{"formula": "AlCu", "sg": "R3̄m", "xc": "LDA", "DOS near EF (about ±0.2 eV) [states/eV per atom]": 0.324, "average Fermi velocity [10⁵ m/s]": 9.157}
{"formula": "theta-Al₂Cu", "sg": "I4/mcm", "xc": "PBEsol", "DOS near EF (about ±0.2 eV) [states/eV per atom]": 0.339, "G_VRH [GPa]": 43.42, "Young's modulus E in the Hill approximation [GPa]": 115.0, "elastic modulus C11 [GPa]": 182.5, "elastic modulus C12 [GPa]": 77.29, "elastic modulus C13 [GPa]": 66.08, "experimental value": "shear modulus 41.4 GPa (4.2 K, ultrasonic pulse-echo), Young's modulus 109.9 GPa (theta phase, 4.2 K, pulse-echo-overlap ultrasound)"}
{"formula": "HfSTe", "case": "two-dimensional (2D) nanosheet, 2L, θ = 180°, S atop Hf", "xc": "LDA", "DOS near EF (about ±0.2 eV) [states/eV per atom]": 0.342}
{"formula": "VNb", "sg": "Pm3̄m", "xc": "PBEsol", "DOS near EF (about ±0.2 eV) [states/eV per atom]": 1.784, "average Fermi velocity [10⁵ m/s]": 4.198}